{"compound": "CeAgBiS4", "space_group": "Imma", "method": "r²SCAN+rVV10", "elastic constant (C44) [GPa]": 19.4, "elastic constant (C55) [GPa]": 20.2, "elastic constant (C66) [GPa]": 10.8}
{"compound": "a-Si₀.₆₇N₀.₃₃ (2.591 g/cc)", "method": "r²SCAN with HSE06's shift", "remark": "a learned potential made the glass; this method failed a lab check: refractive index", "refractive index at 633 nm": 3.353}
{"compound": "BaSc2S4", "space_group": "Pnma", "system": "holes", "method": "HSE06 + spin-orbit coupling", "highest power factor over relaxation time (300 K) [×10¹⁰ W/(m K² s)]": 5.3, "highest power factor over relaxation time (600 K) [×10¹⁰ W/(m K² s)]": 16, "highest power factor over relaxation time (900 K) [×10¹⁰ W/(m K² s)]": 27}
{"compound": "AgCu₂I₄", "space_group": "P-42m", "system": "-2.4% biaxial strain in the (001) plane", "method": "DFT (PBEsol)", "lowest optical phonon at the zone centre (negative if imaginary) [cm⁻¹]": 42.29}
{"compound": "AlNi₃", "space_group": "Fm-3m", "method": "DFT (PBEsol)", "lowest optical phonon at the zone centre (negative if imaginary) [cm⁻¹]": 189.1}
{"compound": "distorted infinite-layer CaFeO₂", "method": "HSE06, on the structure from r²SCAN", "electronic permittivity": 4.72}
{"compound": "GdHg", "space_group": "Pm-3m", "method": "r2SCAN meta-GGA", "absorption of a small sphere in water (400 to 700 nm) [μm²/μm³]": 22, "absorption of a small sphere in water (700 to 1350 nm) [μm²/μm³]": 5.7}
{"compound": "HgCdTe2", "space_group": "P3m1", "system": "Li on Cd's site", "method": "r²SCAN+rVV10 with HSE06 band edges", "transition level above valence band (0/-1) [eV]": 0.04, "transition level below conduction band (0/-1) [eV]": 0.57}
{"compound": "Cd₂Hg₆S₅Se₃", "space_group": "P3m1", "method": "r2SCAN meta-GGA", "volume [Å³ per atom]": 27}
{"compound": "TiVO4", "space_group": "C2221", "system": "(110) surface, 9.2 Å film", "method": "r²SCAN+D3(BJ)", "remark": "doubtful: the cells may differ in a second way, such as a distortion that only some of them made, so their differences needn't come from the stated change", "surface electron affinity [eV]": 4.9}
{"compound": "HfNi₆Si₆(10-11) surface", "space_group": "P6/mmm", "system": "11.1 Å film", "method": "SOGGA", "work function [eV]": 4.9}
{"compound": "Sr3CaO4", "space_group": "Pm-3m", "system": "(310) surface", "method": "r2SCAN meta-GGA", "surface energy [J/m²]": 0.9}
{"compound": "Br₂Pu", "space_group": "P-3m1", "method": "r²SCAN+rVV10", "nearest neighbours (Pu–Br) [Å]": 2.95}
{"compound": "Au₂PbS₄", "space_group": "I4₁/a", "method": "r2SCAN meta-GGA", "electron mass (in the ab plane) [m_e]": 0.86, "electron mass (along c) [m_e]": 1.1}
{"compound": "AgAuMg", "space_group": "Imm2", "method": "r2SCAN meta-GGA", "states at the Fermi level [per eV per atom]": 0.29}
{"compound": "Cu₂MgZn₂", "space_group": "R-3m", "method": "r2SCAN meta-GGA", "width of hyperbolic range [eV]": 0.00, "mean interband ε2 from 800 to 2500 nm": 12}
{"compound": "perovskite CaCrO₃", "method": "r2SCAN meta-GGA", "energy of formation [eV per atom]": -2.7}
{"compound": "OPb₂Sr₆", "space_group": "P2₁/c", "method": "r²SCAN+rVV10", "energy of formation [eV per atom]": -1.1}
{"compound": "Ba4SeS3", "space_group": "P2/m", "method": "r²SCAN+rVV10", "highest phonon frequency [cm-1]": 262, "highest longitudinal phonon frequency at gamma [cm-1]": 262, "mean phonon frequency [cm-1]": 126, "Debye temperature of the mean phonon frequency [K]": 242, "widest phonon gap [cm-1]": 0, "zero point energy [meV/atom]": 23.5}
{"compound": "alpha-quartz SiO2", "space_group": "P3221", "system": "C on O's site next to Mg on Si's site", "method": "r2SCAN meta-GGA", "remark": "C_O–Mg_Si(-3) may not be converged; C_O–Mg_Si(-4) may not be converged", "transition level above valence band (-3/-4) [eV]": 6.84}
{"compound": "ZrMn12", "space_group": "C2", "method": "r2SCAN meta-GGA", "largest spin moment within a sphere [μB]": 3.71, "mean spin splitting in the top 1 eV of filled states [eV]": 0.058, "mean spin splitting in the bottom 1 eV of empty states [eV]": 0.034, "largest spin polarisation of a current [%]": 8}
{"compound": "aluminum arsenide (110) contacted by Pt₃Ga", "method": "r2SCAN meta-GGA", "interface energy [J/m²]": 0.23}
{"compound": "As₂H₄NO₇Sc", "space_group": "P2₁/c", "experiment": "volume 11.69 Å³/atom (293 K, diffraction)", "method": "HSE06 hybrid DFT", "volume [Å³ per atom]": 12}
{"compound": "Ca₅Ge₅Si₂", "space_group": "C2/m", "method": "r2SCAN meta-GGA", "electrons per atom (filled shells, Ge 4s)": 1.6, "band centre from the Fermi level (filled shells, Ge 4s) [eV]": -8.20, "electrons per atom (filled shells, Ge 4p)": 3.4, "band centre from the Fermi level (filled shells, Ge 4p) [eV]": -2.33, "electrons per atom (filled shells, Si 3p)": 3.2, "band centre from the Fermi level (filled shells, Si 3p) [eV]": -3.42}